DFT results

PBEsol run on Zn₂SiO₄ (R3̄) finished: a-axis lattice constant = 13.966 Å, lattice parameter c = 9.285 Å [observed: a = 13.94, c = 9.31 Å (willemite)]
r2SCAN run on Hf₃InCN (P3̄m1) finished: ρλ along the worst axis = 105 ×10⁻¹⁶ Ω m²
HSE06+SOC run on Ga₄As₃N (P4̄3m), electrons as charge carriers finished: maximum S²σ/τ at 300 K = 1.5 ×10¹⁰ W/(m K² s), maximum S²σ/τ at 600 K = 5.3 ×10¹⁰ W/(m K² s), maximum S²σ/τ at 900 K = 11 ×10¹⁰ W/(m K² s)
r2SCAN+rVV10 shifted to the HSE06 gap run on Eu₂GeSe₄ (P2₁/m) finished: n(0) = 2.70, electronic part of the relative permittivity (ε_el) = 7.28, 589 nm refractive index = 2.43, static electronic birefringence = 0.265, birefringence at 589 nm = 0.452, threshold energy for direct absorption of 1 per micrometer = 1.65 eV
B3LYP run on defect chalcopyrite HgGa₂S₄ finished: theoretical band-gap energy = 2.69 eV [observed: band gap 2.84 eV]
LDA run on Al₄ZrGeS₁₀ (Amm2) (remark: doubtful) finished: electron band mass = 0.75 m₀
PBEsol run on CsZn4Sb2As (P4/mmm) finished: mean atomic volume = 25.5 Å3/atom
r2SCAN+rVV10 run on C₂₀H₂₀N₂O₈ (P1̄) finished: splitting of the top two valence bands = 0.00 eV
r2SCANh run on CaMo₂O₄ (I4₁/amd), under uniaxial strain of +1.2% in the [100] direction finished: theoretical lowest direct bandgap = 2.009 eV, maximum local spin moment = 2.270 Bohr magnetons
r2SCAN run on SiO₂ (Ia3̄d) finished: silicon electric field gradient (V_zz) = 0.76 ×10²¹ V/m², asymmetry parameter of the electric field gradient at Si = 0.00, oxygen electric field gradient (V_zz) = 9.35 ×10²¹ V/m², asymmetry parameter of the electric field gradient at O = 0.09, magnitude of C_Q(O) = 5.79 MHz, maximum oxygen nuclear quadrupole resonance (NQR) frequency = 1.73 MHz [observed: SiO2 (P41212): field gradient asymmetry 0.125 (for O), quadrupole coupling 5.3 MHz (for O, for ¹⁷O)]
r2SCAN+D3(BJ)+SOC run on InAl₂GaP₂Sb₂ (Pm) finished: mean atomic volume = 25.5 Å3/atom
r2SCAN run on Cr₁₁Fe₂Al (P4/mmm) (remark: the magnetic order is undecided) finished: largest atom-resolved magnetic moment = 2.53 Bohr magnetons, magnetisation μ_0M = 0.14 T, magnitude of the spin polarisation P at the Fermi energy = 64 %
r2SCAN run on Ti₈VSn₂ (Immm) finished: size of the spin moment per vanadium atom with spin-orbit interaction included = 1.27 Bohr magnetons
r2SCAN+rVV10 run on PtP₂ (100) on a SiGe (110) substrate finished: work of separation = 2.44 J/m2, shortest interatomic distance across the interface = 2.31 Å, dipole-induced potential shift at the interface = 0.50 eV
r2SCAN run on Mg₈O₂AsS₅ (P1), close dopant pair finished: pair interaction energy (negative = attractive) = -1.256 eV
LDA run on B₂PSb (R3m) finished: lowest optical phonon frequency at Γ (imaginary shown as negative) = 86.84 cm⁻¹
r2SCAN run on Ba2Pd6GaSb (R-3m) finished: ε_2^inter(3 eV) = 9.0, ε_2^inter(5 eV) = 4.5
r2SCAN run on ZnAs₂ (I4₁22) (remark: signs depend on the cell's orientation) finished: electronic EO coefficient r41^el = 0.00 pm/V
r2SCAN run on Ta6Mo2Os (C2/m) finished: optical absorption per unit volume of a small spherical particle in water between 400 and 700 nm = 9.6 μm²/μm³, optical absorption per unit volume of a small spherical particle in water between 700 and 1350 nm = 4.5 μm²/μm³
r2SCAN+U run on Sr₂Cu₃O₄I₂ (I4/mmm) finished: net magnetization = 0.09 Bohr magnetons per atom
r2SCAN+rVV10 run on Ag₃VTe₄ (P4̄3m) finished: mean atomic volume = 31.5 Å3/atom
r2SCAN run on Pr2Mn3Cu9As7 (P-6) finished: density of states at the Fermi energy = 0.084 per eV per atom
SCAN run on CeB4 (P4/mbm) finished: mean atomic volume = 10.4 Å3/atom [observed: volume 10.62 Å³/atom (diffraction)]
HSE06 run on BaMgSn (P4/nmm) finished: theoretical SOC-corrected band gap = 0.00 eV
r2SCAN+rVV10 run on TaMnCoAl (F4̄3m) finished: mean atomic volume = 12.7 Å3/atom
r2SCAN run on Cs₂RbTlPd₂S₄ (Cm), [001], [010] shear strain component = +1.12% finished: average distance from each atom to its closest neighbor = 2.759 Å, minimum distance from Rb to its nearest neighbors = 3.469 Å, maximum first-shell bond length around rubidium = 4.494 Å
PBE0 run on Ga4Al4P3As5 (Cm) finished: theoretical lowest direct bandgap = 2.969 eV
PBEsol run on HfZrW₂V₄Ge₄ (I4mm) finished: lowest optical phonon frequency at Γ (imaginary shown as negative) = 74.02 cm⁻¹
MACE-MPA-0 (machine-learned potential) run on Ba₄Ga₆Al₈SiGe (I4̄2m) finished: formation energy per atom = -0.34 eV/atom
MACE-MPA-0 (machine-learned potential) run on MgCdZn₂S₄ (Amm2) finished: bulk elastic modulus = 62 GPa
r2SCAN run on Sc₂Au₄ZnSn (R3̄m) finished: formation energy per atom = -0.62 eV/atom
r2SCAN run on antifluorite Mg₂C, temp. 600 K finished: median mean free path of heat carriers = 7.6 nm, median velocity of the phonons responsible for heat conduction = 6.8 km/s, median relaxation time τ of the heat carriers = 1.1 ps